Calculated properties

tilasite (CaMg(AsO4)F) by a hybrid's calculation of manganese's light (HSE06 ΔSCF on r2SCAN+U's structure, scaled to measurement) → energy of Mn²⁺'s emission 1.844 eV
post-perovskite Fe2O3 [Cmcm] by r2SCAN+U+rVV10 → energy of formation -1.55 eV/atom; vs lab value: Fe2O3 (R-3c): formation enthalpy -1.708 eV/atom
ZrZn3Al4 [P4/mmm], (101) surface by r2SCAN meta-GGA → work function 4.30 eV
triclinic InAl3Sb2As2 [P1, no. 1] by PET-OMat-S (machine-learned potential) → energy of mixing from InAl3Sb4 and InAl3As4 in the Cm structure 25.75 meV/atom
RbTlMgF4 [I4mm], at 300 K by r2SCAN meta-GGA → median speed (heat carriers along the worst direction) 1.2 km/s, median lifetime (heat carriers along the worst direction) 11 ps
monoclinic ZnC2O4N4H6 (zinc carbazate) [Pc, no. 7] by r2SCAN+rVV10 → calculated least direct gap slope with log volume -1.01 eV, hydrostatic bulk modulus 25.2 GPa
rhombohedral NiGeO3 [R-3, no. 148], (10-14) face, terminated by O over 2 O, from the bulk band edges by HSE06 hybrid DFT → surface electron affinity 3.63 eV
monolayer GeS on Pd(111) by r2SCAN+rVV10 → unrelaxed work of separation 1.93 J/m², spacing 2.03 Å, work function of the contact 5.33 eV, change of vacuum level on adding the sheet -1.01 eV
cubic SiC (carborundum) [F-43m, no. 216], vacancy-assisted diffusion of substitutional B on C sites, 3C, q = +1 by HSE06 hybrid DFT → migration barrier (in all three dimensions) 5.59 eV, top of the highest hop in which the guest moves 3.99 eV
triclinic LiCo2TeO6 [P1, no. 1] by r2SCAN+U → magnetisation 0.11 T
monoclinic aluminum orthoniobate, +3% uniaxial strain along [010], other dimensions held by r2SCAN meta-GGA → calculated smallest direct gap 4.149 eV
orthorhombic MnTi2O5 [Cmcm, no. 63] by r2SCAN+U → electron mass (along a) 1.3 m_e, electron mass (along c) 3.4 m_e